tetragonal Ba5SnI4 (space group I4/m, tetragonal)
functional: r2SCAN+rVV10
average atomic basin volume of barium from Bader analysis: 31.9 Å3
average atomic basin volume of tin from Bader analysis: 63.6 Å3
average atomic basin volume of iodine from Bader analysis: 52.3 Å3

hexagonal BaCo2Al9 (space group P6/mmm, hexagonal)
functional: DFT (r2SCAN)
Co–Al nearest-neighbor distance: 2.28 Å
Ba–Al nearest-neighbor distance: 3.56 Å

triclinic Ni(NO3)2·4H2O (space group P-1, triclinic)
functional: r2SCAN+U+rVV10
magnetisation μ_0M: 0.13 T

orthorhombic CuInHfS4 (space group Imma, orthorhombic), point defect Nb(Hf)
functional: r2SCAN with HSE06 band edges
(+/0) CTL above the VBM: 0.88 eV
(+/0) CTL below the CBM: 0.41 eV
(0/-) CTL above the VBM: 1.25 eV
(0/-) CTL below the CBM: 0.04 eV

antiperovskite Ca3GeN
functional: DFT (r2SCAN)
ε_2^inter(0.5 eV): 9.5
ε_2^inter(0.75 eV): 17
ε_2^inter(1 eV): 11
ε_2^inter(1.25 eV): 5.1
ε_2^inter(1.5 eV): 3.3
ε_2^inter(2 eV): 1.6

K2ThSeS2 (space group C2/m), at 600 K
functional: r2SCAN+rVV10
force from third-order IFCs as % of that from second-order IFCs at classical thermal displacements: 29
percentage share of four-phonon interactions in the scattering of heat-conducting phonons: 21
percentage of κ_lat carried by phonon coherences: 23

trigonal Cs2Ba2SrO4 (space group P3m1, trigonal)
functional: hybrid DFT (HSE06)
calculated lowest direct bandgap: 2.80 eV
calculated band gap with SOC: 2.41 eV

tetragonal MgFe3Cr8O16 (space group P-4m2, tetragonal), T/K = 600
functional: r2SCAN+U
force from third-order IFCs as % of that from second-order IFCs at classical thermal displacements: 21
percentage share of four-phonon interactions in the scattering of heat-conducting phonons: 12
percentage of κ_lat carried by phonon coherences: 9

WTcO4 (space group I41md)
functional: a test of r2SCAN's magnetic order (no splitting calculated)
remark: not an altermagnet
HSE06 mean altermagnetic band splitting: 0.000 eV

tetragonal V3Ni2 (space group I4/mmm, tetragonal), uniaxial strain ∥ [001]: +1%
functional: PET-OMat-S (machine-learned potential)
frequency of the lowest Γ-point optical mode (negative values denote imaginary frequencies): 109.6 cm^-1

orthorhombic KSbF4 (space group Pmmn, orthorhombic)
functional: DFT (r2SCAN)
elastic modulus c44: 6.3 GPa
elastic modulus c55: 20.2 GPa
elastic modulus c66: 17.9 GPa

B4 MgSe, uniaxial strain ∥ [11-20]: -2.25%
functional: WC
hole conductivity effective mass (directional harmonic mean): 0.637 m_e
E_strain: 1.722 meV per atom
stress along the uniaxial loading direction (positive for tension): -0.938 GPa

Ga2O3(100) (C2/m) covered by BaSiO3(001) (P212121)
functional: r2SCAN+rVV10
work of separation (WoS): 1.08 J m⁻²
shortest film–substrate distance: 1.93 Å
interfacial dipole energy: -1.85 eV

L12 NbRu3 (space group Pm-3m, cubic)
functional: PET-OMat-S (machine-learned potential)
frequency of the lowest Γ-point optical mode (negative values denote imaginary frequencies): 115.3 cm^-1

tetragonal Pd5ZnS (space group P4/mmm, tetragonal)
functional: DFT (r2SCAN)
phonon energy at which the cumulative resistivity at 77 K reaches 50% of its total: 9.2 meV

AgAl(SO4)2 (space group C2/m), holes
functional: r2SCAN+SOC
remark: The holes are so heavy that they may hop rather than move in bands, which the calculation assumes
thermopower S with 1e+18 carriers/cm³ at 300 K: 763 uV/K
thermopower S with 1e+19 carriers/cm³ at 300 K: 565 uV/K
thermopower S with 1e+20 carriers/cm³ at 300 K: 366 uV/K
thermopower S with 1e+21 carriers/cm³ at 300 K: 170 uV/K

orthorhombic MgGaF5 (space group C2221, orthorhombic), point defect F(i), growth conditions giving the lowest defect formation energy
functional: r2SCAN with HSE06 band edges
formation energy at the VBM for charge state +1: 1.06 eV
formation energy at the VBM for charge state 0: 2.81 eV
formation energy at the VBM for charge state -1: 6.00 eV

K2MnF6 (space group Fm-3m), (110) surface, ending in 2 F over K2MnF2
functional: r2SCAN+U
local moment on the manganese atoms nearest the surface: 2.48 Bohr magnetons

tetragonal Sr2Ni4GeP3 (space group P4mm, tetragonal)
functional: DFT (r2SCAN)
elastic modulus c11: 187 GPa
elastic modulus c12: 29.9 GPa
elastic modulus c13: 53.6 GPa
elastic modulus c33: 54.9 GPa
elastic modulus c44: 51.3 GPa
elastic modulus c66: 33.5 GPa

hexagonal La3In (space group P63/mmc, hexagonal)
functional: DFT (r2SCAN)
magnetic moment on the lanthanum atom: 0.13 Bohr magnetons

orthorhombic MnAl (space group Pnma, orthorhombic)
functional: DFT (r2SCAN)
EFG V_zz (Mn): -3.21 ×10²¹ V/m²
EFG asymmetry parameter η at the Mn site: 0.14
absolute value of eQV_zz/h at the manganese nucleus: 25.6 MHz
maximum manganese nuclear quadrupole resonance (NQR) frequency: 7.65 MHz
EFG V_zz (Al): 0.89 ×10²¹ V/m²
EFG asymmetry parameter η at the Al site: 0.32

TaN(100) (Fm-3m) covered by AuSn(0001) (P63/mmc), coincidence cell 2
functional: r2SCAN+rVV10
work of separation (WoS): 1.55 J m⁻²
shortest film–substrate distance: 2.68 Å
work function difference (AuSn minus TaN): 1.29 eV

monoclinic Bi9AuNb4W4O36 (space group Pm, monoclinic), (010) facet, on: cation
functional: DFT (r2SCAN)
E_ad of H2O on a metal(loid) cation: -0.87 eV
E_ad of NH3 on a metal(loid) cation: -0.98 eV
H2O adsorption energy minus NH3 adsorption energy on a metal/metalloid cation: 0.11 eV

orthorhombic Ti2O (space group Cmcm, orthorhombic)
functional: OFR2
density of states N(E) averaged over approximately E_F ± 0.2 eV: 0.402 states/eV per atom

SrYIn (space group Pnma)
functional: DFT (r2SCAN)
net spin moment: 0.00 μ_B/atom

CsCl-type PdIn
functional: DFT (r2SCAN)
critical temperature for superconductivity with Coulomb parameter μ* = 0.10: 0.98 K
critical temperature for superconductivity with Coulomb parameter μ* = 0.16: 0.27 K

La4GeSb, slab cut parallel to the (001) plane, thickness: approx. 9 Å, indexing: ordered cell, substitution: Bi for outermost Sb
functional: DFT (r2SCAN)
vacuum work function: 3.52 eV

triclinic BiMn2Cl8 (space group P-1, triclinic)
functional: r2SCAN+U+rVV10
net spin moment: 0.00 μ_B/atom

triclinic C11H17N5S2 (space group P-1, triclinic)
functional: r2SCAN+rVV10
conduction-band effective mass at 4° from the a axis: 5.3 m_e
m_e* at 12° from the (010) plane normal: 14 m_e
electron effective mass m_e* at 9° from the (001) normal: 33 m_e

Sc2InC MAX phase, pH: 7
functional: a Pourbaix diagram (r2SCAN, with tabulated energies of ions and oxides)
energy above the Pourbaix hull at pH = 7 and E = 1.23 V: 6.24 eV per atom
dissolved plus gaseous atom fraction on an O- and H-free basis (pH = 7, E = 1.23 V): 25 %
Pilling–Bedworth ratio for the O-containing solids formed at pH 7 and 1.23 V: 1.7

trigonal PdAu2AgIn (space group P3m1, trigonal)
functional: DFT (r2SCAN)
volume: 19.6 Å³ per atom

BaCuPd2F8 (space group P-1)
functional: r2SCAN+U
per-atom electron population of the occupied Ba(5p) states: 5.9
occupied Ba 5p band centre relative to the VBM: -11.03 eV
per-atom electron population of the occupied Cu(3d) states: 9.1
occupied Cu 3d band centre relative to the VBM: -4.01 eV
per-atom electron population of the occupied Pd(4d) states: 8.4
occupied Pd 4d band centre relative to the VBM: -1.30 eV